- Ni3K2S4 (#69): HSE06 calculated lowest direct bandgap 2.44 eV, calculated band gap in the presence of spin-orbit coupling 2.15 eV
- SnFeMgO4 (#74): HSE06 calculated lowest direct bandgap 1.51 eV, calculated band gap in the presence of spin-orbit coupling 1.51 eV
- BaVO6I (#1): HSE06 calculated lowest direct bandgap 4.20 eV, calculated band gap in the presence of spin-orbit coupling 4.00 eV, calculated minimum direct band gap with spin-orbit coupling 4.19 eV
- Ca3S2Cl2 (#12): r2SCAN+rVV10 calculated lowest direct bandgap 3.82 eV
- CaScIrO6 (P-31c): HSE06 calculated lowest direct bandgap 0.39 eV
- EuHgSnS4 (Ama2): HSE06 calculated lowest direct bandgap 1.59 eV; vs measured: band gap 2.14 eV (UV-vis-NIR diffuse reflectance)
- C20H12F6O4 (P-1): HSE06 calculated lowest direct bandgap 3.09 eV, calculated band gap in the presence of spin-orbit coupling 3.09 eV
- Al2Cu2Te3S (#5): HSE06 calculated lowest direct bandgap 2.06 eV, calculated band gap in the presence of spin-orbit coupling 1.94 eV, calculated minimum direct band gap with spin-orbit coupling 1.94 eV
- palladium sulfate (PdSO4) (#84): HSE06 calculated lowest direct bandgap 3.79 eV, calculated band gap in the presence of spin-orbit coupling 3.56 eV
- ZnAuO2 (P-1): HSE06 calculated lowest direct bandgap 2.13 eV, calculated band gap in the presence of spin-orbit coupling 1.70 eV, calculated minimum direct band gap with spin-orbit coupling 2.07 eV
- PuBaO2N (#123): HSE06 calculated lowest direct bandgap 2.57 eV
- PbHClF2 (P21/m): r²SCAN calculated lowest direct bandgap 4.55 eV, calculated band gap in the presence of spin-orbit coupling 4.01 eV
- CuF3 (Im-3): r²SCAN calculated lowest direct bandgap 1.82 eV
- w-aluminum nitride, structure from r2SCAN relaxation: PBEsol-1/2 calculated lowest direct bandgap 6.23 eV; vs measured: band gap 6.2 eV (wurtzite, 300 K, direct)
- PtMnO4 (#65): HSE06 calculated lowest direct bandgap 0.96 eV
- InZnCsAs2 (#62): HSE06+D3 calculated lowest direct bandgap 0.81 eV, ρ_calc 6.01 g/cm3, energy relative to competing phases -23 meV/atom